Task: estimate the r2SCAN+rVV10 with HSE06 band edges result for the AlF$_3$(0001) (R$\bar{3}$c)/In$_4$Sn$_3$O$_{12}$(001) (P$\bar{1}$) interface.
Answer: valence band offset E$_v$(AlF$_3$) − E$_v$(In$_4$Sn$_3$O$_{12}$) -2.90 eV and conduction band offset E$_c$(AlF$_3$) − E$_c$(In$_4$Sn$_3$O$_{12}$) 5.07 eV

Q: What does r²SCAN give for Mg$_2$ZnS$_3$ in Cc (at T = 300 K)?
A: The lattice thermal conductivity κ$_L$ in the a direction is 14 W/m-K, the κ$_{ph}$ ∥ b is 12 W/m-K and the lattice thermal conductivity along [001] is 14 W/m-K.

Q: What does r²SCAN give for X1-Y$_2$SiO$_5$ (at T = 300 K)?
A: The lattice thermal conductivity κ$_L$ in the a direction is 2.3 W/m-K, the κ$_{ph}$ ∥ b is 2.7 W/m-K and the lattice thermal conductivity along [001] is 3.0 W/m-K.
Experimentally, Y2SiO5 (C2/c) has a thermal conductivity of 4.4 W/(m K) (295 K) and a thermal conductivity of 1.95 W/(m K) (polycrystal, 295 K, hot disk).

Task: estimate the r2SCAN+rVV10 shifted to the HSE06 gap result for K$_3$CeAc$_2$S$_6$ in C2/m.
Answer: RI (long-wavelength limit) 1.96, electronic part of the relative permittivity (ε$_{el}$) 3.82, optical constant n at 589 nm 2.00, double refraction at long wavelengths 0.084, optical anisotropy Δn (589 nm) 0.095 and constringence 29